Simulation summary

Mn2CrO6 in C2/m, double counting: following, kelvin: 600
functional: PBEsol+DMFT at 600 K
magnetic-ion share of the DMFT DOS at the gap edge where that share is smaller (0 if gapless or if a wide band sets the gap): 0.0 %

PuMoH₉ in P-6m2, no. 187
functional: DFT-r2SCAN
formation energy: -0.16 eV/atom

ordered Mg₀.₇₅Zn₀.₂₅O in Pm-3m, no. 221, -3% equibiaxial strain in (001)
functional: PBE0@PBE
calculated smallest direct gap: 6.132 eV

Ta₂WRu in P4/mmm, no. 123
functional: DFT-r2SCAN
volumetric mass density: 16.51 g/cc
energy relative to competing phases: -22 meV/atom
atomization energy per atom: 7.87 eV/atom
DOS at EF: 0.31 per eV per atom

HgCr2O4 in Fd-3m
functional: DFT-PBEsol
volumetric mass density: 7.60 g/cc
observed: density 7540 kg/m³, or 7.54 g/cm³ (cubic F)

RbCoF₄ in C2/c, no. 15
functional: r²SCAN+U
formation energy: -2.52 eV/atom

ZrVSiGe in Pmm2, no. 25
functional: PET-MAD-S 1.6 (machine-learned potential)
remark: without LO-TO splitting
maximum zone-center phonon frequency (no LO-TO splitting): 364 cm-1

Rh₃Co₂Ru₇ in P-62m, no. 189
functional: DFT-PBEsol
formation energy: 0.06 eV/atom

AgCuPt in F-43m
functional: revPBE
lowest ω_opt(Γ) (< 0 if imaginary): 124.9 cm-1

SrThN₂ in I4₁/amd, no. 141
functional: r²SCAN+rVV10
total magnetic moment per atom: 0.00 μB per atom

Au (110), 13.0 Å thick
functional: DFT-PBEsol
workfunction: 5.06 eV
observed: work function 5.37 eV (fcc, (110) face)

C₆H₃N₂Br₅ in P1, no. 1, spin-unpolarized
functional: r²SCAN+D4
volumetric mass density: 2.80 g/cc

Ni3Bi2As2 in P-3m1
functional: DFT-r2SCAN
total magnetic moment per atom: 0.00 μB per atom

ordered Mg₀.₅Hg₀.₅S in P-4m2, no. 115
functional: DFT (LDA)
calculated smallest direct gap: 1.101 eV

TaTi₂C₂N in P-3m1, no. 164
functional: DFT-r2SCAN
average volume per atom: 10.3 A^3/atom

Sr₂CaICl₅ in Pca2₁, no. 29
functional: r²SCAN, of the electrons alone, at long wavelengths
birefringence: 0.019
RI: 1.750

SrPdAl₂ in Cmcm, no. 63, element: H
functional: DFT-r2SCAN
mean binding energy of hydrogen atoms occupying interstitial voids: 0.53 eV/atom
volumetric swelling on hydrogen uptake: 3.7 %
number of H atoms inserted per formula unit: 2
energy above competing phases after full H insertion: 46 meV/atom
magnitude of ΔV per incorporated H atom: 1.7 Å^3

ordered W₀.₅Mo₀.₅ in Fd-3m, no. 227
functional: DFT-r2SCAN
modulus of elasticity in shear: 142 GPa
modulus of elasticity in tension: 367 GPa

RbYSe2 in R-3m
functional: DFT-r2SCAN
average volume per atom: 30.7 A^3/atom

Sb2O3 in Pccn
functional: DD-RSH-CAM with spin-orbit coupling
calculated DD-RSH-CAM minimum direct gap minus fundamental gap: 0.00 eV

BaNb2O6 in Pbcn
functional: DFT-HSE06
calculated band gap: 5.21 eV
observed: BaNb2O6 (C2221): band gap 3.77 eV (powder, diffuse reflectance)

IrPS in Pmn2₁, no. 31
functional: DFT-HSE06
calculated band gap: 2.09 eV

ZnSe
functional: PBE0
calculated smallest direct gap: 2.847 eV
observed: band gap 2.58 eV (sphalerite, at Γ)

ZrZnGa2 in P4/mmm
functional: linear response in PBEsol
dimensionless e-ph coupling constant: 0.22